compound, space group, case, functional, result, experimental value
Nb3VO8, "Pmmm, no. 47", -, r2SCAN, lattice constant a 3.013 Å; cell length b 6.742 Å; unit-cell edge length c 6.808 Å; density ρ 5.496 g/cc; mean NN distance 1.997 Å; min. Nb–1NN distance 1.978 Å, -
C6H12AgN2O8, "P-1, no. 2", under biaxial strain of +1.2% in the (001) plane, r²SCAN+D3(BJ), lattice constant a 4.719 Å; cell length b 6.504 Å; unit-cell edge length c 8.983 Å; density ρ 2.180 g/cc; mean NN distance 1.156 Å; min. N–1NN distance 1.287 Å, -
V2Ti3Si4, "P21/c, no. 14", under biaxial strain of +1.5% in the (001) plane, r2SCAN, lattice constant a 6.668 Å; cell length b 6.694 Å; unit-cell edge length c 6.295 Å; density ρ 4.492 g/cc; mean NN distance 2.476 Å; min. V–1NN distance 2.569 Å, -
BiAlB2O6, "C2, no. 5", -, PBEsol, lattice constant a 7.323 Å; cell length b 5.727 Å; unit-cell edge length c 6.981 Å; density ρ 4.167 g/cc; mean NN distance 1.481 Å; angle β between the conventional lattice vectors a and c 105.8 deg, -
TlBC4N4, C2/c, "Si substituting for C, 1 in 16", r2SCAN, lattice constant a 9.973 Å; cell length b 14.57 Å; unit-cell edge length c 7.145 Å; average distance from the dopant site to its nearest neighbor 1.585 Å; ΔV/V (per-atom volumes) 3.010 %, -
CoSn2, "I4/mcm, no. 140", "platinum substitutional on tin, sublattice concentration 1/16", r2SCAN, lattice constant a 6.282 Å; unit-cell edge length c 5.392 Å; mean distance between the dopant and its 15 nearest neighbours 3.089 Å; ΔV/V (per-atom volumes) -1.604 %, -
Cs2N3Br, "P4/mbm, no. 127", -, HSE06, lattice constant a 6.416 Å; unit-cell edge length c 8.363 Å; density ρ 3.740 g/cc; mean NN distance 2.318 Å, -
Cs2Hg6S7, "P42nm, no. 102", -, SCAN, lattice constant a 14.083 Å; unit-cell edge length c 4.194 Å, "a = 14.063, c = 4.189 Å (tetragonal, 215 K)"
Pd2CoNiSb8, P-1, +0.75% biaxial strain in the (001) plane, r2SCAN, lattice constant a 6.394 Å; cell length b 6.452 Å; unit-cell edge length c 6.380 Å; density ρ 8.234 g/cc; mean NN distance 2.574 Å; min. Sb–1NN distance 2.517 Å, -
FeGa3, "P42/mnm, no. 136", -, rVV10, lattice constant a 6.314 Å; unit-cell edge length c 6.628 Å, "a = 6.262, c = 6.556 Å"
LiCu3TiS4, "P-43m, no. 215", -, vdW-DF-cx, lattice constant a 5.441 Å, "a = 5.506 Å (single crystal, 293 K, single-crystal X-ray diffraction)"
MoP2, "Cmc21, no. 36", uniaxially strained by -1% along [100], r2SCAN, lattice constant a 3.131 Å; cell length b 11.22 Å; unit-cell edge length c 5.013 Å; density ρ 5.957 g/cc; mean NN distance 2.266 Å; min. Mo–1NN distance 2.476 Å, "MoP2 (Cmc21): a = 3.13, b = 11.12 Å (single crystal, single-crystal X-ray diffraction, on the paper's own axes)"
β′-Ni2TiAl, -, -, LAK, lattice constant a 5.927 Å, "a = 5.895 Å (Heusler, fully ordered, Guinier X-ray powder diffraction)"
SrSn2Se3, "Immm, no. 71", -, HSE06, lattice constant a 4.328 Å; cell length b 6.101 Å; unit-cell edge length c 13.02 Å; density ρ 5.429 g/cc; mean NN distance 3.035 Å, -
Sn3Ge2Si7, Pm, "Al substituting for Ge (next to 2 Si and 2 Sn), 1 in 4", r2SCAN, lattice constant a 7.118 Å; cell length b 4.022 Å; unit-cell edge length c 10.00 Å; mean distance between the dopant and its 4 nearest neighbours 2.527 Å; ΔV/V (per-atom volumes) 0.316 %, -
GaAl5N4P2, P3m1, at 3 GPa, r2SCAN, lattice constant a 3.316 Å; unit-cell edge length c 16.41 Å; density ρ 3.427 g/cc; mean NN distance 1.967 Å; min. Ga–1NN distance 1.968 Å; largest Ga–ligand distance in the first coordination shell 2.192 Å, -